Computed values

r²SCAN predicts that Y3AgAl3 (C2/m) has a logarithmic derivative of the magnetic moment with respect to volume of -0.61 and a modulus of hydrostatic compression of 71.1 GPa.
r²SCAN gives TiCo$_3$B$_2$ (No. 191) a logarithmic derivative of the magnetic moment with respect to volume of 2.70 and a modulus of hydrostatic compression of 260 GPa.
r²SCAN+U gives monoclinic FePO$_4$ a logarithmic derivative of the magnetic moment with respect to volume of 0.03 and a modulus of hydrostatic compression of 47.1 GPa. Experimentally, FePO4 (P3121) has a bulk modulus of 24.2 GPa (high-pressure neutron powder diffraction).
r²SCAN predicts that La$_5$Sn$_3$Br (No. 193) has a logarithmic derivative of the magnetic moment with respect to volume of 0.25 and a modulus of hydrostatic compression of 52.8 GPa.
r²SCAN predicts that Co$_3$Ga$_2$Al (No. 123) has a logarithmic derivative of the magnetic moment with respect to volume of 3.00 and a modulus of hydrostatic compression of 185 GPa.
r²SCAN gives Ti$_6$ZnSn (No. 200) a logarithmic derivative of the magnetic moment with respect to volume of 5.12 and a modulus of hydrostatic compression of 111 GPa.
r²SCAN predicts that MoPd$_{12}$Sn$_3$ (No. 123) has a logarithmic derivative of the magnetic moment with respect to volume of 1.42 and a modulus of hydrostatic compression of 176 GPa.
r²SCAN gives TiTaFe$_2$Ir$_2$Al$_2$ (No. 115) a logarithmic derivative of the magnetic moment with respect to volume of 3.55 and a modulus of hydrostatic compression of 211 GPa.
r²SCAN gives La4FeZn (C2/c) a logarithmic derivative of the magnetic moment with respect to volume of 1.54 and a modulus of hydrostatic compression of 29.5 GPa.
r²SCAN predicts that Y$_4$Fe$_2$InGe$_4$ (No. 12) has a logarithmic derivative of the magnetic moment with respect to volume of 0.61 and a modulus of hydrostatic compression of 85.5 GPa.
r²SCAN predicts that Y$_9$Mg$_4$Co (No. 194) has a logarithmic derivative of the magnetic moment with respect to volume of 3.72 and a modulus of hydrostatic compression of 44.8 GPa.
r²SCAN gives GdSi (No. 62) a logarithmic derivative of the magnetic moment with respect to volume of 0.04 and a modulus of hydrostatic compression of 88.7 GPa.
r²SCAN gives Ni$_4$IrPt$_3$ (No. 12) a logarithmic derivative of the magnetic moment with respect to volume of 1.31 and a modulus of hydrostatic compression of 240 GPa.
r²SCAN+rVV10 predicts that BaMnSe$_3$ (No. 15) has a logarithmic derivative of the magnetic moment with respect to volume of 0.38 and a modulus of hydrostatic compression of 43.3 GPa.
r²SCAN predicts that MoPt$_{12}$Al$_3$ (No. 123) has a logarithmic derivative of the magnetic moment with respect to volume of 1.55 and a modulus of hydrostatic compression of 252 GPa.
r²SCAN predicts that TmCo2B2C (I4/mmm) (remark: 4f moments left out) has a logarithmic derivative of the magnetic moment with respect to volume of 4.39 and a modulus of hydrostatic compression of 191 GPa.